DFT (r2SCAN) gives orthorhombic Lu4CTe3 (Cmmm) a cell volume per atom of 24.6 Å³/atom. DFT (r2SCAN) predicts that tetragonal Sr-Au-In-Al compound SrAu2InAl (I-4m2) has a real permittivity ε′ at 633 nm of -10 and an imaginary part of the dielectric constant at a wavelength of 633 nm of 19. r2SCAN+rVV10 predicts that rhombohedral Cs2Ni9In7Sb4 (cesium nickel indium antimonide) (R-3m) has an average surface energy γ_avg of the Wulff particle of 0.28 J/m², a relative area of the most exposed facet family in the Wulff construction of 79 %, an equilibrium morphology flatness of 7.21, an elongation of the Wulff shape of 1, a particle sphericity from the Wulff construction of 0.52 and a nanoparticle formation energy (size 5 nm) of -0.186 eV/atom. As measured, NiWO4 (P2/c) has a bulk modulus of 137 GPa (monoclinic wolframite, powder, high-pressure synchrotron XRD). r2SCAN+U predicts that wolframite nickel tungsten oxide has a shear elastic modulus of 74.6 GPa, a Young's modulus E of 196 GPa, a Poisson ratio of 0.31, a density ρ of 7.91 g cm⁻³, a bulk modulus of 173 GPa and an elastic anisotropy index Aᵁ of 0.73. DFT (r2SCAN) predicts that hexagonal Mo-Ru compound MoRu3 (P63/mmc) has a formation enthalpy of -0.05 eV/atom. r2SCAN+rVV10 gives trigonal Ca2Al2Se5 (calcium aluminum selenide) (P-3m1) a hull distance of 85 meV per atom, a cohesive energy Ec of 4.35 eV/atom and a density ρ of 3.79 g cm⁻³. DFT (r2SCAN) gives Ba4Sn2F (I4/mmm) a zz component of the Sn electric-field-gradient tensor in its principal axis system of -2.69 ×10²¹ V/m², a quadrupole asymmetry parameter for tin of 0.00, a zz component of the F electric-field-gradient tensor in its principal axis system of 0.61 ×10²¹ V/m² and a quadrupole asymmetry parameter for fluorine of 0.00. r2SCAN+rVV10 predicts that C5H4O3 (P212121) has an effective mass of electrons of 4.70 mₑ. DFT (r2SCAN) gives orthorhombic Sr-Cu-Ga compound Sr2CuGa3 (Fmmm) a formation enthalpy of -0.43 eV/atom. r2SCAN shifted to the HSE06 gap + SOC predicts that Sr2Ca2BiSbO (I4mm) has a long-wavelength refractive index of 2.83, a high-frequency relative permittivity of 7.98, an index of refraction at 589 nm of 3.29, a long-wavelength birefringence of 0.124, a Δn(589 nm) of 0.038 and a direct-transition absorption onset at α = 1 × 10⁴ cm⁻¹ of 1.10 eV. r2SCAN+rVV10 gives BaPd2SnBi (P21/m) a Drude plasma frequency of 3.83 eV, a root-mean-square Fermi velocity of 5.87 ×10⁵ m/s, a ρλ of 21.3 ×10⁻¹⁶ Ω m², a minimum plasma frequency of 2.50 eV, a plasma frequency along the direction where it is highest of 4.48 eV and a product of bulk resistivity and mean free path (ρ0λ) along the optimal axis of 15.7 ×10⁻¹⁶ Ω m². r2SCAN+rVV10 predicts that monoclinic C17H17N3Zn (C2/c) has a mean N Bader volume of 13.5 Å3, a mean H Bader volume of 6.8 Å3, a mean Zn Bader volume of 12.9 Å3 and a mean C Bader volume of 10.5 Å3. WC gives trigonal RaMgPH (P3m1) (under biaxial strain of +1% in the (0001) plane) a computed Eg of 1.81 eV. r2SCAN+rVV10 gives orthorhombic GeNF (Cmc21) (remark: without LO-TO splitting) a highest phonon wavenumber at q = 0 (without LO–TO splitting) of 899 1/cm. r2SCAN+rVV10 gives C18H10F12I2N2 (P-1) a 5p-projected electron count per I site in the occupied bands of 4.8, a VBM-referenced center of mass of the occupied I 5p partial DOS of -0.95 eV, a 2p-projected electron count per F site in the occupied bands of 5.2 and a VBM-referenced center of mass of the occupied F 2p partial DOS of -6.23 eV. PBEsol+DMFT predicts that a film with its surfaces parallel to the (001) planes of Sc2NiAl4Si2 (scandium nickel aluminum silicide) (about 9 Å thick, orientation given in the ordered crystal's axes, with magnesium in place of the outermost scandium) has a maximum long-time d-shell magnetic moment in the paramagnetic phase of 0.000 Bohr magnetons, a largest instantaneous d-shell moment m_inst of 0.940 Bohr magnetons and a QP mass enhancement of 1.012. r2SCAN+rVV10 shifted to the HSE06 gap gives Cs2Na3Br5 (C2/m) a direct-transition absorption onset at α = 1 × 10⁴ cm⁻¹ of 5.37 eV, a computed energy difference ΔE (absorption onset minus band gap) of 0.13 eV, a direct-transition absorption onset at α = 10 × 10⁴ cm⁻¹ of 6.32 eV, a direct absorption coefficient at 589 nm of 0.00 per μm and a photovoltaic efficiency limit of a 0.5 μm film from direct optical transitions of 0.0 %. hybrid DFT (HSE06) predicts that CdPb2S3 (Immm) (-0.8% biaxial strain in the (001) plane) has a computed Eg of 1.10 eV. hybrid DFT (HSE06) gives cubic Cd3BeTe4 (cadmium beryllium telluride) (P-43m) a computed smallest valence-to-conduction band separation at the same k-point of 2.09 eV and a computed Eg (with SOC) of 1.79 eV. r2SCAN+rVV10 predicts that P-3m1 Ag2F(01-11) on C2/m Ga2O3(100), fit 2 (remark: this method failed a lab check: work of separation) has a work per unit area to separate the interface into two free surfaces of 1.03 J/m². optB88-vdW predicts that cubic Sr3GaO (strontium gallium oxide) (Pm-3m) has a cell volume per atom of 26.8 Å³/atom. r2SCAN with HSE06 band edges gives aluminum nitride (0001) covered by Hf2Pd (remark: this method failed its lab check) an n-type SBH of 2.85 eV and a p-type SBH of 2.76 eV. DFT (r2SCAN) gives orthorhombic La-Rh-Bi compound LaRh2Bi (Pnma) a maximum ρλ over the transport axes of 27.4 ×10⁻¹⁶ Ω m². r2SCAN+rVV10 predicts that the monoclinic rhenium dioxytrifluoride (001) surface (P21/c) (O-terminated, with O and F beneath, from the bulk band edges) has a CBM depth below vacuum of 5.28 eV.